Q: What does AM05 give for TiBe12 (space group I4/mmm)?
A: The aggregate shear modulus is 140 GPa, the polycrystalline elastic modulus E is 307 GPa, the isotropic transverse contraction ratio is 0.0993, the elastic stiffness coefficient c11 is 361 GPa, the elastic stiffness coefficient c12 is -2.8 GPa and the elastic stiffness coefficient c13 is 30.6 GPa.
When TiBe12 (I4/mmm) is measured, the shear modulus is 128 GPa (D2b), the Young's modulus is 282 GPa (D2b) and the Poisson's ratio is 0.099 (D2b).

Task: estimate the r2SCAN result for karrooite (MgTi2O5) (space group Cmcm).
Answer: aggregate shear modulus 79.3 GPa, polycrystalline elastic modulus E 207 GPa, isotropic transverse contraction ratio 0.306, elastic stiffness coefficient c11 331 GPa, elastic stiffness coefficient c12 158 GPa and elastic stiffness coefficient c13 112 GPa
Experimentally, it has a Young's modulus of 250 GPa (298 K).

Task: estimate the AM05 result for alpha-CsCl.
Answer: aggregate shear modulus 7.86 GPa, polycrystalline elastic modulus E 19.9 GPa, isotropic transverse contraction ratio 0.267, elastic stiffness coefficient c11 32.7 GPa, elastic stiffness coefficient c12 5.0 GPa and elastic stiffness coefficient c13 5.0 GPa
In the lab, it shows a shear modulus of 10.14 GPa (CsCl type, 286 K, Hill average from single-crystal constants, ultrasonic pulse), a Young's modulus of 25 GPa (cubic, 293 K, polycrystal average from single-crystal data), a Poisson's ratio of 0.27 (cubic, polycrystal, 293 K), a C11 of 36.44 GPa (single crystal, 298 K) and a C12 of 9.2 GPa (CsCl structure, single crystal, 298 K, adiabatic, ultrasonic).

Q: What does PBE give for zinc-blende GaP (space group F-43m)?
A: The aggregate shear modulus is 51.3 GPa, the polycrystalline elastic modulus E is 126 GPa, the isotropic transverse contraction ratio is 0.227, the elastic stiffness coefficient c11 is 125 GPa, the elastic stiffness coefficient c12 is 52.5 GPa and the elastic stiffness coefficient c13 is 52.5 GPa.
When it is measured, the shear modulus is 58 GPa (zincblende, isotropic polycrystal average), the Young's modulus is 140 GPa, the Poisson's ratio is 0.31 (single crystal), the C11 is 141.2 GPa (zincblende, single crystal, 300 K, n-type, 1-8e16 cm-3) and the C12 is 62.1 GPa (298 K).

Task: estimate the r2SCAN+D3 result for bcc Cs.
Answer: aggregate shear modulus 0.708 GPa, polycrystalline elastic modulus E 1.89 GPa, isotropic transverse contraction ratio 0.336, elastic stiffness coefficient c11 2.3 GPa, elastic stiffness coefficient c12 1.7 GPa and elastic stiffness coefficient c13 1.7 GPa
In the lab, it shows a shear modulus of 0.65 GPa (bcc, 298 K), a Young's modulus of 1.69 GPa (bcc), a Poisson's ratio of 0.295 (bcc, 298 K), a C11 of 2.47 GPa (bcc, single crystal, 78 K) and a C12 of 2.06 GPa (cubic, single crystal, 78 K).

Q: What does BLYP give for ZrSiO4 (space group I41/amd)?
A: The aggregate shear modulus is 95.2 GPa, the polycrystalline elastic modulus E is 245 GPa, the isotropic transverse contraction ratio is 0.289, the elastic stiffness coefficient c11 is 353 GPa, the elastic stiffness coefficient c12 is 51.0 GPa and the elastic stiffness coefficient c13 is 136 GPa.
In experiments on it, the shear modulus is 109 GPa (zircon, single crystal, 298 K, isotropic average, nonmetamict), the Young's modulus is 195 GPa (zircon, ceramic, 298 K, monolithic, average of four samples, flexure load-deflection), the Poisson's ratio is 0.25 (zircon, 298 K), the C11 is 426.8 GPa (single crystal, 295 K, adiabatic), the C12 is 69.2 GPa (zircon) and the C13 is 149 GPa (zircon).

Task: estimate the r2SCAN+rVV10 result for rhombohedral Bi (space group R-3m).
Answer: aggregate shear modulus 17.2 GPa, polycrystalline elastic modulus E 44.3 GPa, isotropic transverse contraction ratio 0.288, elastic stiffness coefficient c11 80.5 GPa, elastic stiffness coefficient c12 25.3 GPa and elastic stiffness coefficient c13 24.0 GPa
As measured, it has a shear modulus of 12.2 GPa (polycrystal, 298 K), a Young's modulus of 32 GPa (in tension), a Poisson's ratio of 0.33 (α-As type), a C11 of 63.22 GPa (single crystal, ultrasonic pulse echo), a C12 of 24.9 GPa (trigonal, single crystal, 298 K, adiabatic) and a C13 of 25.4 GPa (4.2 K, ultrasonic pulse echo).

Q: What does LAK give for CdSb (space group Pbca)?
A: The aggregate shear modulus is 18.2 GPa, the polycrystalline elastic modulus E is 46.7 GPa, the isotropic transverse contraction ratio is 0.286, the elastic stiffness coefficient c11 is 42.3 GPa, the elastic stiffness coefficient c12 is 28.5 GPa and the elastic stiffness coefficient c13 is 26.4 GPa.

Task: estimate the OFR2 result for 1T-TiSe2.
Answer: aggregate shear modulus 22.5 GPa, polycrystalline elastic modulus E 54.7 GPa, isotropic transverse contraction ratio 0.217, elastic stiffness coefficient c11 114 GPa, elastic stiffness coefficient c12 25.8 GPa and elastic stiffness coefficient c13 10.3 GPa
Experimentally, TiSe2 (P-3m1) has a C11 of 120 GPa and a C12 of 42 GPa (trigonal, single crystal, inelastic neutron scattering).

Task: estimate the rev-vdW-DF2 result for half-Heusler ErPdBi.
Answer: aggregate shear modulus 39.2 GPa, polycrystalline elastic modulus E 102 GPa, isotropic transverse contraction ratio 0.304, elastic stiffness coefficient c11 136 GPa, elastic stiffness coefficient c12 62.7 GPa and elastic stiffness coefficient c13 62.7 GPa
In experiments on ErPdBi (F-43m), the Young's modulus is 110 GPa (half-Heusler, polycrystal, spark plasma sintered, PEM).

Q: What does vdW-DF-cx give for B1 TiC?
A: The aggregate shear modulus is 189 GPa, the polycrystalline elastic modulus E is 457 GPa, the isotropic transverse contraction ratio is 0.211, the elastic stiffness coefficient c11 is 555 GPa, the elastic stiffness coefficient c12 is 119 GPa and the elastic stiffness coefficient c13 is 119 GPa.
Experimentally, TiC (Fm-3m) has a shear modulus of 188.51 GPa, a Young's modulus of 451 GPa (NaCl type, 298 K), a Poisson's ratio of 0.19 (ceramic, 298 K, hot-pressed, pulse echo overlap), a C11 of 512 GPa (single crystal) and a C12 of 113 GPa (cubic, single crystal, 298 K).

Q: What does PBE+U give for CrVO4-type InVO4?
A: The aggregate shear modulus is 40.3 GPa, the polycrystalline elastic modulus E is 103 GPa, the isotropic transverse contraction ratio is 0.280, the elastic stiffness coefficient c11 is 190 GPa, the elastic stiffness coefficient c12 is 61.8 GPa and the elastic stiffness coefficient c13 is 65.1 GPa.

Q: What does r2SCAN+rVV10 give for cubic Y2O3 (space group Ia-3)?
A: The aggregate shear modulus is 65.9 GPa, the polycrystalline elastic modulus E is 173 GPa, the isotropic transverse contraction ratio is 0.311, the elastic stiffness coefficient c11 is 225 GPa, the elastic stiffness coefficient c12 is 116 GPa and the elastic stiffness coefficient c13 is 116 GPa.
In the lab, it shows a shear modulus of 65.5 GPa (cubic, polycrystal, 298 K, resonance), a Young's modulus of 179 GPa (cubic, ceramic), a Poisson's ratio of 0.3 (polycrystal, 99.99% dense, ultrasonic pulse-echo), a C11 of 223.6 GPa (single crystal, 295 K, Brillouin spectroscopy) and a C12 of 112.4 GPa (single crystal, 295 K, Brillouin spectroscopy).

Q: What does vdW-DF3-opt2 give for skutterudite LaRu4Sb12?
A: The aggregate shear modulus is 51.0 GPa, the polycrystalline elastic modulus E is 130 GPa, the isotropic transverse contraction ratio is 0.280, the elastic stiffness coefficient c11 is 197 GPa, the elastic stiffness coefficient c12 is 49.5 GPa and the elastic stiffness coefficient c13 is 49.5 GPa.
Experiment gives it a C11 of 167.6 GPa (single crystal, 77 K, ultrasound).

Task: estimate the r2SCAN+rVV10 result for Nb2CAs MAX phase (space group P63/mmc).
Answer: aggregate shear modulus 132 GPa, polycrystalline elastic modulus E 331 GPa, isotropic transverse contraction ratio 0.250, elastic stiffness coefficient c11 356 GPa, elastic stiffness coefficient c12 122 GPa and elastic stiffness coefficient c13 165 GPa

Q: What does MS2 give for rock salt LiBr (space group Fm-3m)?
A: The aggregate shear modulus is 19.6 GPa, the polycrystalline elastic modulus E is 48.7 GPa, the isotropic transverse contraction ratio is 0.244, the elastic stiffness coefficient c11 is 53.3 GPa, the elastic stiffness coefficient c12 is 20.9 GPa and the elastic stiffness coefficient c13 is 20.9 GPa.
As measured, it has a shear modulus of 14.7 GPa (rock salt, 300 K, Hill average of single-crystal elastic constants, ultrasonic pulse), a Young's modulus of 37.67 GPa (NaCl structure, polycrystal, 298 K, Voigt-Reuss-Hill average of single-crystal constants, from single-crystal elastic constants), a Poisson's ratio of 0.256 (298 K, isotropic value quoted from compiled elastic data), a C11 of 39.4 GPa (300 K) and a C12 of 18.8 GPa (rock salt, single crystal).

Q: What does optB88-vdW give for SrGeO3 (space group Pm-3m)?
A: The aggregate shear modulus is 123 GPa, the polycrystalline elastic modulus E is 296 GPa, the isotropic transverse contraction ratio is 0.206, the elastic stiffness coefficient c11 is 295 GPa, the elastic stiffness coefficient c12 is 104 GPa and the elastic stiffness coefficient c13 is 104 GPa.

Task: estimate the PBE0 result for cubic Nb3Sn.
Answer: aggregate shear modulus 7.68 GPa, polycrystalline elastic modulus E 22.7 GPa, isotropic transverse contraction ratio 0.479, elastic stiffness coefficient c11 189 GPa, elastic stiffness coefficient c12 175 GPa and elastic stiffness coefficient c13 175 GPa
Experimentally, Nb3Sn (Pm-3n) has a Young's modulus of 130 GPa (A15, polycrystal, 300 K, reacted layer, about 1-2 at.% Cu, slightly Sn-poor, vibrating reed), a C11 of 253.8 GPa (single crystal, 300 K, 24.5 at.% Sn, ultrasonic) and a C12 of 112.4 GPa (A15, single crystal).

Task: estimate the HSEsol result for rutile FeF2 (space group P42/mnm).
Answer: aggregate shear modulus 36.3 GPa, polycrystalline elastic modulus E 98.6 GPa, isotropic transverse contraction ratio 0.356, elastic stiffness coefficient c11 131 GPa, elastic stiffness coefficient c12 101 GPa and elastic stiffness coefficient c13 96.7 GPa
As measured, FeF2 (P42/mnm) has a C11 of 126.5 GPa (1.5 K), a C12 of 98.72 GPa (1.5 K) and a C13 of 88.81 GPa (298 K).

Q: What does r2SCAN give for zinc blende InSb?
A: The aggregate shear modulus is 22.5 GPa, the polycrystalline elastic modulus E is 57.6 GPa, the isotropic transverse contraction ratio is 0.279, the elastic stiffness coefficient c11 is 63.5 GPa, the elastic stiffness coefficient c12 is 33.5 GPa and the elastic stiffness coefficient c13 is 33.5 GPa.
In experiments on it, the shear modulus is 22.1 GPa (isotropic average of measured elastic constants), the Young's modulus is 61.9 GPa (zincblende, isotropic polycrystal average), the Poisson's ratio is 0.298 (isotropic average of measured elastic constants), the C11 is 66.7 GPa (cubic, single crystal) and the C12 is 36.7 GPa (ZnS type, single crystal, adiabatic).

Q: What does r2SCAN+D4 give for half-Heusler TiNiSn?
A: The aggregate shear modulus is 77.9 GPa, the polycrystalline elastic modulus E is 197 GPa, the isotropic transverse contraction ratio is 0.265, the elastic stiffness coefficient c11 is 252 GPa, the elastic stiffness coefficient c12 is 84.0 GPa and the elastic stiffness coefficient c13 is 84.0 GPa.
Experiment gives it a shear modulus of 67.5 GPa (half-Heusler, isotropic polycrystal, printed as c44, RUS), a Young's modulus of 171.6 GPa (half-Heusler, polycrystal, RUS) and a Poisson's ratio of 0.271 (half-Heusler, polycrystal, RUS).

Q: What does r2SCAN+D3 give for YAl2 (space group Fd-3m)?
A: The aggregate shear modulus is 71.5 GPa, the polycrystalline elastic modulus E is 169 GPa, the isotropic transverse contraction ratio is 0.181, the elastic stiffness coefficient c11 is 196 GPa, the elastic stiffness coefficient c12 is 34.2 GPa and the elastic stiffness coefficient c13 is 34.2 GPa.
Experiment gives it a C11 of 171 GPa.

Q: What does SCAN give for cubic InAs (space group F-43m)?
A: The aggregate shear modulus is 28.5 GPa, the polycrystalline elastic modulus E is 73.3 GPa, the isotropic transverse contraction ratio is 0.287, the elastic stiffness coefficient c11 is 82.1 GPa, the elastic stiffness coefficient c12 is 45.2 GPa and the elastic stiffness coefficient c13 is 45.2 GPa.
When InAs (F-43m) is measured, the shear modulus is 28 GPa, the Young's modulus is 74 GPa, the Poisson's ratio is 0.282 (isotropic average of measured elastic constants), the C11 is 83.3 GPa (cubic ZnS structure) and the C12 is 45.26 GPa (zinc blende, 300 K).

Q: What does LAK give for FeAl2O4 (space group Fd-3m)?
A: The aggregate shear modulus is 88.2 GPa, the polycrystalline elastic modulus E is 231 GPa, the isotropic transverse contraction ratio is 0.312, the elastic stiffness coefficient c11 is 277 GPa, the elastic stiffness coefficient c12 is 169 GPa and the elastic stiffness coefficient c13 is 169 GPa.
In experiments on FeAl2O4 (Fd-3m), the shear modulus is 84.5 GPa (hercynite, spinel, single crystal, 298 K), the Poisson's ratio is 0.324 (spinel, 298 K, Hill average from single-crystal constants, ultrasonic pulse), the C11 is 266 GPa (hercynite, spinel, single crystal, 298 K) and the C12 is 182.5 GPa (hercynite, spinel, single crystal, 298 K).